DFT results

Compound	Symmetry	Case	Theory	Result	observed
MgO	Fm-3m	+0.8% uniaxial strain along [001]	rigid-ion Morse (force field)	energy relative to the unstrained structure 0.440 meV atom⁻¹; tension-positive uniaxial stress 1.824 GPa	-
NaRbTe4Y2	R-3m	-	r²SCAN	theoretical density 4.78 g cm⁻³; decomposition energy (negative if stable) 2 meV atom⁻¹; cohesive energy per atom 4.02 eV per atom	-
silver tantalate	R-3c	-	r2SCAN+rVV10	E_f -2.3 eV per atom	-
AsCsSr	P4/nmm	-	HSE06	net magnetic moment μ 0.0 μB per atom	-
half-Heusler NiSbY	-	-	rSCAN	atomic volume 21 Å3/atom	volume = 20.96 Å³/atom (diffraction)
C2NbSi	P-4m2	-	LDA	mean density of states in a window of roughly ±0.2 eV centred on EF 0.633 states/eV per atom; avg. Fermi velocity vF 3.540 10⁵ m/s; Drude ħω_p (rms average over x, y and z) 4.615 eV; unscreened plasma energy in the basal plane 4.980 eV; free-carrier plasma energy in the c direction 3.780 eV; directionally averaged resistivity–mean free path product 10.07 10⁻¹⁶ Ω m²	-
half-Heusler GePtTi	F-43m	-	r²SCAN	atomic volume 18 Å3/atom	-
bismuth chloride	P-1	-	HSE06+D3	calculated VBM–CBM gap 4.0 eV	-
CdLi2MgSb2	I-42d	-	rev-vdW-DF2	atomic volume 25 Å3/atom	-
MgN2Ta	P63/mmc	-	r²SCAN	theoretical density 9.34 g cm⁻³; decomposition energy (negative if stable) 67 meV atom⁻¹; cohesive energy per atom 6.11 eV per atom; DOS at EF 0.32 per eV per atom	-
chalcopyrite copper aluminum diselenide	-	-	PET-OMAD-S (machine-learned potential)	atomic volume 21 Å3/atom	volume = 21.54 Å³/atom (diffraction)
AlCl6Cs2Tl	Fm-3m	-	r2SCAN+rVV10	calculated VBM–CBM gap 4.2 eV	-